First-principles data

Formula, Symmetry, Case, Functional, Remark, Result, experimental value
Sr2AgSbO6, P21/c, -, DFT (r2SCAN), -, electric field gradient Vzz at Ag -2.74 ×10²¹ V/m²; Ag quadrupolar asymmetry parameter ηQ 0.17; electric field gradient Vzz at Sr -6.57 ×10²¹ V/m²; Sr quadrupolar asymmetry parameter ηQ 0.82; modulus of the strontium nuclear quadrupole coupling e²Qq/h 48.5 MHz; frequency of the uppermost Sr NQR line 7.62 MHz, -
Ir3NbSi4, R3, -, MACE-MPA-0 (machine-learned potential), -, compression modulus 212 GPa, -
AlO4RbSi, P63, -, DFT (r2SCAN), -, electron DOS effective mass 0.47 m_0; effective density of states at the conduction band edge at 300 K 8.2e+18 cm⁻³; energy separation to the next conduction band 1.93 eV; hole eff. mass 3.4 m_0; density of states effective mass of holes 6.0 m_0; hole effective density of states (Nv) at 300 K 3.6e+20 cm⁻³, -
(101) chalcopyrite CuGaTe2 surface, I-42d, "top layer Te, then Ga, from the bulk band edges", hybrid DFT (HSE06), -, surface ionization energy 5.16 eV, -
Br4Cl3Nb3Se, P3m1, -, r2SCAN+rVV10, -, first-neighbor distance r(Nb–Cl) 2.42 Å; first-neighbor distance r(Nb–Se) 2.51 Å; first-neighbor distance r(Nb–Br) 2.68 Å, -
Ag3Pt2Sc4, P-3m1, -, DFT (r2SCAN), -, L* value 77; CIELAB red-green coordinate a* 7; CIELAB b* 19; CIELAB chroma C* 21, -
CdMoO6Te, P-421m, -, r2SCAN+rVV10 shifted to the HSE06 gap, -, photon energy at which the direct absorption coefficient reaches 1 μm⁻¹ 4.41 eV; calculated absorption onset energy minus bandgap 0.08 eV; photon energy at which the direct absorption coefficient reaches 10 μm⁻¹ 4.42 eV; direct contribution to the absorption coefficient at 589 nm 0.00 per μm; theoretical maximum power conversion efficiency of a 0.5 μm thick solar cell from direct absorption 0.0 %, -
Ge4HfNi4Ti2Zr, Pm, -, DFT-PBEsol, doubtful, effective mass of electrons 0.77 m_0, -
MnMoTa4, P4/mmm, -, DFT (r2SCAN), -, volume per atom 16.3 Å³ per atom, -
C5Nb6O, C2/m, -, DFT (r2SCAN), -, plasma frequency 4.40 eV; root mean square (RMS) electron velocity on the Fermi surface 4.38 ×10⁵ m/s; product of electrical resistivity ρ and carrier mean free path λ 12.0 ×10⁻¹⁶ Ω m²; smallest principal plasma frequency 3.73 eV; maximum plasma energy ħω_p 5.26 eV; product of resistivity and electron mean free path along the most favourable axis 8.56 ×10⁻¹⁶ Ω m², -
ordered Ta0.8Nb0.2Mn, P4/mmm, -, DFT (r2SCAN), -, interband part of Im ε(ω) at a photon energy of 3 eV 29; interband part of Im ε(ω) at a photon energy of 5 eV 16, -
Ru5Ni3, P-6m2, "Ag substituting for Ru (site 2 of 3), 20% Ag", DFT (r2SCAN), -, a 2.665 Å; cell length c 16.86 Å; average nearest-neighbor distance at the 12-coordinate dopant site 2.741 Å; relative change in volume per atom 3.315 %, -
CsMgH3, R-3m, "H vacancy, site 18h at 0.14 0.86 0.56, in equilibrium with the phases into which the crystal would decompose", r2SCAN with HSE06 band edges, further charges may be stable, defect formation energy with EF halfway between the VBM and CBM -0.11 eV, -
IrSb3, Im-3, based on the r2SCAN crystal structure, HISS, -, calculated VBM–CBM gap 0.98 eV, -
tetragonal CuBS2(103) grown on orthorhombic Mg2SiO4(100), -, -, r2SCAN+rVV10 with HSE06 band edges, -, valence band discontinuity ΔEv (positive if higher in the film) 2.17 eV; conduction band discontinuity ΔEc (positive if higher in the film) -1.88 eV, -
(11-20) AuGaZr surface, P-6m2, 4.3 Å thick, DFT (r2SCAN), -, surface formation energy 1.61 J m⁻², -
P3121 IrGe4(10-10) on Pnma SrH2(001), -, -, r2SCAN+rVV10, this method failed a lab check: work of separation, work of separation per unit area 1.54 J m⁻², -
HfIrNiSi3, R3m, -, PET-OMat-S (machine-learned potential), -, compression modulus 163 GPa, -
AsHf2N2, P-3m1, -, DFT (r2SCAN), -, mass density 10.06 g cm⁻³; cohesion energy 6.56 eV per atom; D(EF) 0.25 per eV per atom, -
Ni3O6Te, R3, -, r2SCAN+U, -, calculated VBM–CBM gap 2.37 eV, "optical gap 2.6 eV (roughly, the onset of strong interband transitions, at 4.2 and 300 K, from optical transmittance, on a single crystal)"
(100) MgN4Zr3 surface, I4/mmm, 11.3 Å thick, DFT (r2SCAN), -, density of states N(E) averaged over approximately EF ± 0.2 eV 0.259 states/eV per atom, -
CaCoGe2O6, C2/c, -, r2SCAN+U, -, calculated minimum direct band gap 2.62 eV, -
Ag8Cu, I4/mmm, -, DFT (r2SCAN), -, minimum optical phonon frequency ω_min at the Γ point (imaginary modes negative) 78.35 1/cm, -
Cs3K(NO3)2, P-3m1, -, DFT (r2SCAN), -, electron effective mass in the ab plane 30 m_0; me*[001] 31 m_0, -